Experimental results

compound, source, cell volume
"La3NbO7 (Cmcm, 44 atoms per cell, polycrystal, X-ray diffraction)", lab-measured, "662.6 Å³, or 15.06 Å³ per atom"
"KGePO5 (Pna21, Z = 8, diffraction)", lab-measured, "794.8 Å³, or 12.42 Å³ per atom"
"BaTiO3 (Pm-3m, Z = 1, diffraction)", lab-measured, "64.35 Å³, or 12.87 Å³ per atom"
"Ti7Al2O15 (C2/m, Z = 2, diffraction)", lab-measured, "486.2 Å³, or 10.13 Å³ per atom"
"CaSi2 (P-3m1, Z = 1, diffraction)", lab-measured, "66.75 Å³, or 22.25 Å³ per atom"
"La2Co2Se2O3 (I4/mmm, 18 atoms per cell, diffraction)", lab-measured, "305.1 Å³, or 16.95 Å³ per atom"
"Mn3GaC (Pm-3m, Z = 1, polycrystal, X-ray diffraction)", lab-measured, "58.91 Å³, or 11.78 Å³ per atom"
"Ga2S3 (P61, Z = 6, diffraction structure determination)", lab-measured, "636.9 Å³, or 21.23 Å³ per atom"